Simulation summary

Within r2SCAN, Ag2CoTi2S6 in C2/m is found to have a hole effective mass along the b axis of 2.2 m_0, an effective hole mass along a direction 16° from the a axis of 4.9 m_0 and a mh* (16° from c*) of 13 m_0.
TlCrSnBr6 in P312, #149 was studied in r2SCAN+U+rVV10, where its hull distance equals 74 meV atom⁻¹, its crystallographic density Dx equals 4.71 g/cm3 and its formation energy with SOC equals -0.846 eV per atom.
Ba3Sr3Ag2Zn in Amm2, #38 was studied in r2SCAN (remark: elastically unstable), where its second-order elastic constant C11 equals 24.4 GPa, its second-order elastic constant C12 equals 11.5 GPa, its second-order elastic constant C13 equals 14.2 GPa, its second-order elastic constant C22 equals 19.0 GPa, its second-order elastic constant C23 equals 13.7 GPa and its second-order elastic constant C33 equals 27.1 GPa.
Within r2SCAN and r2SCAN+rVV10, RbDyZnTe3 in Cmcm, #63 is found to have a maximum polar-mode LO frequency ωLO of 196 cm⁻¹.
Within r2SCAN, ScMnCo4 in F-43m is found to have a nearest-neighbour Co–Co distance of 2.39 Å, a Mn–Co nearest-neighbor distance of 2.81 Å and a Sc–Co nearest-neighbor distance of 2.81 Å.
K2CdHBr5 in Cmc2_1, #36 was studied in r2SCAN+rVV10 shifted to the HSE06 gap, where its long-wavelength limit of the optical refractive index n∞ equals 1.81, its ion-clamped dielectric constant equals 3.27, its refractive index n (λ = 589 nm) equals 1.85, its optical birefringence (λ → ∞) equals 0.004, its birefringence Δn at 589 nm equals 0.005 and its Abbe number equals 28.
Within r2SCAN+rVV10, MoBi2S in C2/m is found to have an atomic volume of 25.4 A^3/atom.
BeCdGe2P4 in I-4 was studied in HSE06, where its E_form equals -0.21 eV per atom.
Within r2SCAN, alpha-SrAl2O4 is found to have a theoretical minimum direct band gap of 5.01 eV. In experiments on it, the band gap is 6.5 eV.
Within r2SCAN+SOC, chalcopyrite InAlAs2 is found to have a 900 K conductivity-to-relaxation-time ratio (undoped) of 0.0017 ×10¹⁸ per Ω m s.
CaPb2Br6 in R-3m was studied in r2SCAN+rVV10, where its atomic volume equals 34.1 A^3/atom.
Cd2GeSiAs4 in I-4, #82 was studied in r2SCAN+SOC (remark: The undoped crystal's own electrons and holes change the coefficient by 10 μV/K or more up to 10¹⁸ per cm³ at 900 K, and the second set's often at heavier doping and lower temperature too. Those values hang on the gap, and on giving electrons and holes the same relaxation time. r2SCAN usually makes a gap too narrow. HSE06 gives these bands a gap of 1.01 eV), where its undoped conductivity σ along lattice vector a divided by scattering time τ at 600 K equals 0.0054 ×10¹⁸ per Ω m s, its undoped conductivity σ along lattice vector a divided by scattering time τ at 900 K equals 0.083 ×10¹⁸ per Ω m s, its σcc/τ at zero doping and T = 600 K equals 0.0065 ×10¹⁸ per Ω m s and its σcc/τ at zero doping and T = 900 K equals 0.093 ×10¹⁸ per Ω m s.
Within r2SCAN, MgCu5 in R32, #155 is found to have a Fermi-level density of states of 0.29 per eV per atom.
Within HSE06, an atomically thin sheet of BeTlSbCl6 in P3, #143 (layer count 2) is found to have a CBM effective mass of 6.38 m_0.
MgAg2SiTe4 in I-42m, #121 (-2% (100) biaxial strain) was studied in HSE06, where its wavenumber of the lowest-lying optical phonon at the Brillouin zone centre (negative if imaginary) equals 34.02 cm⁻¹.
Cu2ScAlCl8 in C2, #5 was studied in PBEsol (remark: doubtful: it relaxed to a cell whose proportions differ from the given one's by over 8%), where its atomic volume equals 25.3 A^3/atom.
Li4TiF7 in Imm2, #44 was studied in r2SCAN+U shifted to the HSE06 gap, where its n (E ∥ a, λ = 589 nm) equals 1.39, its refractive index nb at 589 nm equals 1.39 and its refractive index along the c axis at 589 nm equals 1.38.
V3Hf4Ga in Pmmm, #47 was studied in HISS, where its theoretical energy gap equals 0.00 eV.
SrYCuSeS2 in Cmcm was studied in r2SCAN, where its maximum polar-mode LO frequency ωLO equals 305 cm⁻¹.
cuprite Cu2O(111) covered by C15 PrMg2(111) was studied in r2SCAN+rVV10 with HSE06 band edges (remark: this method failed a lab check: a barrier's change between two metals on one substrate; 4f levels left out), where its electron Schottky barrier equals 0.330 eV and its hole Schottky barrier equals 1.62 eV.
Within r2SCAN+U, CdVO3 in Imma, #74 is found to have a crystallographic density Dx of 5.26 g/cm3.
La6Ge2Bi in Immm, #71 was studied in r2SCAN, where its E_form equals -0.73 eV per atom.
Within r2SCAN, Cs2AgNpO6 in I4/mmm is found to have a density-of-states mass of conduction electrons of 3.5 m_0, a Nc at 300 K of 1.6e+20 per cm³, a gap to the next-higher conduction band of 0.20 eV, a hole effective mass mp* of 2.5 m_0, a density-of-states mass md* for holes of 7.7 m_0 and an effective density of states for holes at T = 300 K of 5.4e+20 per cm³.
ZrTiV2Si2 in P4mm, #99 (at the lattice parameters of ZrTiTa2Si2) was studied in PET-MAD-S 1.6 (machine-learned potential), where its wavenumber of the lowest-lying optical phonon at the Brillouin zone centre (negative if imaginary) equals 131.9 cm⁻¹.